{"compound": "tetragonal Be2Co2Si", "space_group": "I4/mmm", "method": "r²SCAN", "average volume per atom [Å³ per atom]": 9.1}
{"compound": "tetragonal ordered Rb0.5Na0.5InTe2", "space_group": "I422", "system": "element: Na", "method": "r2SCAN+rVV10, harmonic", "lowest Γ-point optical phonon frequency (r2SCAN, negative if imaginary) [cm⁻¹]": 22, "highest Γ-point phonon frequency without LO-TO splitting (r2SCAN) [cm⁻¹]": 190, "minimum r2SCAN phonon frequency at cell-doubling zone-boundary points (negative if imaginary) [cm⁻¹]": 16, "highest phonon frequency calculated with r2SCAN [cm⁻¹]": 193}
{"compound": "orthorhombic pentalithium aluminate", "space_group": "Pmmn", "method": "r²SCAN", "crystallographic density Dx [g/cm^3]": 2.26, "energy above the convex hull of competing phases [meV atom⁻¹]": 5, "cohesive energy [eV atom⁻¹]": 4.67, "experiment": "Li5AlO4 (phase not stated): density = 2.22 g/cm³"}
{"compound": "hexagonal CHfNb2", "space_group": "P6_3/mmc", "method": "r²SCAN", "DOS within ~0.2 eV of EF [states/eV per atom]": 0.944}
{"compound": "orthorhombic CsF4Lu", "space_group": "Cmcm", "method": "r²SCAN", "remark": "without LO-TO splitting", "highest Γ-point phonon frequency [cm⁻¹]": 536}
{"compound": "monoclinic ClEuGdO2", "space_group": "C2/m", "method": "PBE", "average volume per atom [Å³ per atom]": 19.2}
{"compound": "monoclinic AuCsSe3", "space_group": "C2/c", "method": "r2SCAN+rVV10", "crystallographic density Dx [g/cm^3]": 6.06, "energy above the convex hull of competing phases [meV atom⁻¹]": 7, "cohesive energy [eV atom⁻¹]": 3.10}
{"compound": "tetragonal NOSc2", "space_group": "P4/mmm", "method": "r²SCAN", "magnetization M [μ_B/atom]": 0.00}
{"compound": "GeSi2C2Sn", "space_group": "P3m1", "system": "neutral Sn vacancy, 24-atom cell, from the pure elements", "method": "PET-MAD-S 1.6 (machine-learned potential)", "E_form [eV]": 4.69}
{"compound": "CuPt-ordered Ga2PAs", "space_group": "R3m", "system": "Si substituting for Ga (next to 1 As and 3 P), 25% Si", "method": "PBEsol", "calculated energy gap between occupied and unoccupied states [eV]": 0.000}
{"compound": "orthorhombic nickel monosilicide", "space_group": "Pnma", "method": "r²SCAN", "average volume per atom [Å³ per atom]": 11.9, "experiment": "volume = 12.15 Å³/atom (diffraction)"}
{"compound": "tetragonal indium bismuthide(001) surface", "space_group": "P4/nmm", "system": "t_film = 9.7 Å", "method": "PBEsol", "calculated energy band gap [eV]": 0.00}
{"compound": "BaS2O7", "space_group": "P21/m", "method": "PBE", "magnetization M [μ_B/atom]": 0.00}
{"compound": "L12 ZrIr3", "space_group": "Pm-3m", "method": "PBEsol", "bulk elastic modulus [GPa]": 299}
{"compound": "orthorhombic F4KRu", "space_group": "Cmcm", "method": "r2SCAN linear response", "linear-response magnon bandwidth W [meV]": 65, "linear-response Curie–Weiss temperature ΘCW [K]": -128, "magnon velocity from linear response [km/s]": 36.2}
{"compound": "hcp Cd", "space_group": "P63/mmc", "method": "LDA", "average volume per atom [Å³ per atom]": 20.3, "experiment": "volume = 21.59 Å³/atom (diffraction)"}
{"compound": "fluorite-type lutetium dihydride", "space_group": "Fm-3m", "method": "PBEsol", "average volume per atom [Å³ per atom]": 10.2, "experiment": "volume = 10.62 Å³/atom (diffraction)"}
{"compound": "ScHfF7", "space_group": "Cmmm", "system": "element: F, temperature: 800, vacancies: 0", "method": "PET-MAD, by classical dynamics", "decimal logarithm of the perfect-crystal fluorine-ion conductivity at 800 K (universal-potential molecular dynamics, estimate or upper limit) [S/cm]": -1.05}
{"compound": "Hf5Si3C", "space_group": "P63/mcm", "method": "r2SCAN+rVV10", "E_form [eV atom⁻¹]": -0.90}
{"compound": "tetragonal AuNa2", "space_group": "I4/mcm", "method": "PBEsol", "average volume per atom [Å³ per atom]": 24.6, "experiment": "volume = 25.31 Å³/atom (diffraction)"}
{"compound": "hexagonal rubidium hexafluorobismuthate", "space_group": "P6_3/mmc", "method": "r²SCAN", "crystallographic density Dx [g/cm^3]": 3.08, "energy above the convex hull of competing phases [meV atom⁻¹]": 34, "cohesive energy [eV atom⁻¹]": 3.37}
{"compound": "monoclinic lanthanum tantalate", "space_group": "C2/c", "method": "r²SCAN", "shear elastic modulus [GPa]": 60, "tensile modulus [GPa]": 157}
{"compound": "Ga3Al2As5", "space_group": "Imm2", "method": "r²SCAN", "magnetization M [μ_B/atom]": 0.00}
{"compound": "rock-salt sodium iodide", "system": "under 1.5 GPa", "method": "r²SCAN", "harmonic average of the effective mass of holes over crystal directions [m0]": 0.764}